Computed values

Q: What does DFT-r2SCAN give for Au<sub>3</sub>Sn<sub>4</sub> (C2/m) (remark: metallic, and in good metals electrons carry most of the heat)?
A: The bulk over shear modulus is 4.74, the longitudinal sound speed is 3.12 km/s, the transverse sound speed is 1.26 km/s, the mean sound speed is 1.43 km/s, the Debye temperature is 148 K and the minimum lattice thermal conductivity is 0.38 W/(m K).

In the lab, BaSi2O5 (Pnma) shows a density of 3.73 g/cm³ (given as specific gravity).
Q: What does DFT-r2SCAN give for BaSi2O5 (Pnma)?
A: The shear modulus is 36.3 GPa, the Young's modulus is 90.1 GPa, the Poisson ratio is 0.24, the density is 3.76 g/cm³, the hydrostatic bulk modulus is 56.9 GPa and the universal anisotropy index is 0.29.

Q: What does OFR2 give for MgVO<sub>3</sub> (Cmcm)?
A: The largest spin moment on one atom is 0.990 μB and the median energy of the optical transitions is 6.874 eV.

In experiments on YSnF7 (P21), the volume is 14.43 Å³/atom (293 K, diffraction).
Q: What does rev-vdW-DF2 give for YSnF<sub>7</sub> (P2<sub>1</sub>)?
A: The volume is 14.9 Å³ per atom.